{"compound": "Fe2SnCl6", "space_group": "C2/m", "method": "r²SCAN+U", "ΔE to next VB (same spin) [eV]": 0.28}
{"compound": "Co2Ir6Ga", "space_group": "P4_2/mnm", "method": "r²SCAN", "Co-site μ_spin magnitude (incl. SOC) [μB]": 1.98, "Ir-site μ_spin magnitude (incl. SOC) [μB]": 0.17, "total spin magnetization with SOC [μB per formula unit]": 4.83}
{"compound": "Zr5Al2C3", "space_group": "R-3m", "method": "r²SCAN", "intrinsic resistivity at 300 K [micro-ohm cm]": 30}
{"compound": "ScZn3P3", "space_group": "P6_3/mmc", "method": "r²SCAN shifted to the HSE06 gap", "n_∞": 3.47, "electronic part of the relative permittivity (ε_el)": 12.0, "index of refraction at 589 nm": 4.42, "long-wavelength birefringence": 0.018, "double refraction for 589 nm light": 0.530, "photon energy hν at the 1 per micron onset of direct absorption [eV]": 1.46}
{"compound": "YCo2In5", "space_group": "Immm", "method": "r²SCAN", "magnetic moment [μ_B/atom]": 0.0}
{"compound": "Ca4AgAl", "space_group": "P4/mmm", "method": "r²SCAN", "imaginary part of the dielectric constant due to interband transitions at 3 eV": 4.4, "imaginary part of the dielectric constant due to interband transitions at 5 eV": 2.7}
{"compound": "C11H9CeN2O7", "space_group": "P-1", "method": "r²SCAN+rVV10", "bulk elastic modulus [GPa]": 27}
{"compound": "CaPtGeO6", "space_group": "P-31c", "system": "temperature: 600 K", "method": "r²SCAN", "third-order force as a percentage of the second-order force for classical thermal displacements": 19, "100 × τ_4ph⁻¹/τ_total⁻¹ for heat-carrying modes": 8, "percentage contribution of tunneling to thermal conductivity": 7}
{"compound": "non-crystalline Hf0.56Al0.35Si0.09O1.82", "method": "r²SCAN+rVV10", "remark": "a learned potential made the glass", "Cahill-Watson-Pohl minimum thermal conductivity at room temperature [W/(m·K)]": 0.99, "high-temperature minimum thermal conductivity (Cahill model) [W/(m·K)]": 1.1, "longitudinal speed of sound [km s⁻¹]": 5.09, "v_T [km s⁻¹]": 2.71}
{"compound": "Ba2AuGa4Al3", "space_group": "P-4m2", "method": "r²SCAN", "free-carrier plasma energy without interband screening [eV]": 4.26, "smallest principal Drude plasma energy ħω_p [eV]": 2.99, "energy of the lowest plasmon mode [eV]": 11.92, "solar absorptance α_s (opaque) [%]": 40, "luminous transmittance of a 10 nm thick film [%]": 19, "hyperbolic spectral bandwidth Δ(ħω) [eV]": 0.00}
{"compound": "LaMg2Pd2", "space_group": "I4/mmm", "method": "r²SCAN", "shear modulus of elasticity [GPa]": 19.0, "elastic modulus (E) [GPa]": 52.4, "negative ratio of transverse to axial strain": 0.38, "mass per unit volume [g/cm^3]": 6.19, "hydrostatic bulk modulus [GPa]": 73.7, "universal anisotropy index A^U": 0.26}
{"compound": "VW4Mo4", "space_group": "Fmmm", "method": "r²SCAN", "lightness in the CIE L*a*b* color space": 80, "CIELAB a* (+ red, − green)": 2, "colour coordinate b*": 0.00, "chroma C*": 2}
{"compound": "Mg2ZnO3", "space_group": "P-3m1", "system": "Mg on Zn's site, in the growth that favours it most", "method": "r²SCAN with HSE06 band edges", "remark": "Its formation energy is below zero at every Fermi level, so either the crystal takes up this defect in bulk, or a competing phase that would limit it isn't listed", "defect formation energy E^f for a mid-gap Fermi level [eV]": -0.33}
{"compound": "C3H7ClFN", "space_group": "P2_1/c", "method": "r²SCAN+rVV10", "shear modulus of elasticity [GPa]": 8.4, "elastic modulus (E) [GPa]": 21.6, "negative ratio of transverse to axial strain": 0.29, "mass per unit volume [g/cm^3]": 1.61, "hydrostatic bulk modulus [GPa]": 15.3, "universal anisotropy index A^U": 2.0}
{"compound": "zinc-blende ZnSe", "space_group": "F-43m", "system": "W on Zn's site", "method": "DD-RSH-CAM", "ZPL position for electron capture by a center of charge +2 [eV]": 1.65, "lattice reorganization energy λ (e⁻ capture, initial q = +2) [eV]": 0.40, "average vibrational quantum for electron capture by a centre of charge +2 [meV]": 22, "lower limit on the Huang–Rhys factor for electron capture by a center of charge +2": 18.2, "classical nonradiative multiphonon (NMP) barrier for electron capture in charge state +2 [eV]": 0.96, "vertical emission energy for radiative electron capture by the +2 state [eV]": 1.24}
{"compound": "Mg3Cd3Se2Te4", "space_group": "P3m1", "method": "MACE-MPA-0 (machine-learned potential)", "remark": "without LO-TO splitting", "top zone-centre optical mode [cm^-1]": 280}
{"compound": "Mg2ZnCdPt2O8", "space_group": "Imm2", "system": "uniaxial [010] strain of +1%", "method": "DD-RSH-CAM", "theoretical band gap E_g [eV]": 4.0}
{"compound": "HoMn12", "space_group": "I-4m2", "method": "r²SCAN", "maximum ρλ over the transport axes [×10⁻¹⁶ Ω m²]": 137}
{"compound": "NbSi", "space_group": "Pnma", "method": "r²SCAN", "formation enthalpy [eV per atom]": -0.6}
{"compound": "NaAlI4", "space_group": "Pnma", "method": "r²SCAN+rVV10", "shear modulus of elasticity [GPa]": 5.3, "elastic modulus (E) [GPa]": 13.7, "negative ratio of transverse to axial strain": 0.29, "mass per unit volume [g/cm^3]": 3.90, "hydrostatic bulk modulus [GPa]": 10.7, "universal anisotropy index A^U": 0.61}
{"compound": "MgHg3S4", "space_group": "P-43m", "system": "Li on Mg's site, in the growth that favours it most", "method": "r²SCAN+rVV10 with HSE06 band edges", "remark": "further charges may be stable", "defect formation energy E^f for a mid-gap Fermi level [eV]": 0.36}
{"compound": "GeSe", "space_group": "Pmc2_1", "system": "spin polarisation off", "experimental value": "GeSe (Pnma): formation enthalpy = -50.3 kJ/mol (298.15 K)", "method": "optB86b-vdW", "formation enthalpy [eV per atom]": -0.2}
{"compound": "CsRb2ZnH5", "space_group": "I4/mcm", "method": "r²SCAN", "electron effective mass m* [m0]": 0.70}
{"compound": "double perovskite Sr2CaTeO6", "experimental value": "band gap = 3.75 eV (monoclinic double perovskite, ceramic, UV-vis diffuse reflectance)", "method": "r²SCAN with spin–orbit coupling", "r²SCAN bandgap including SOC [eV]": 4.34}